Simulation summary

Compound & Symmetry & Method & Enthalpy of formation [eV/atom] & lab value \\
\hline
LaZn$_{5}$ & P6/mmm, #191 & r²SCAN & -0.35 & formation enthalpy = -188.4 kJ/mol (powder, 298 K, solution calorimetry in liquid tin) \\
VFe$_{5}$AlSi & P4/nmm, #129 & GGA-PBE & -0.36 & - \\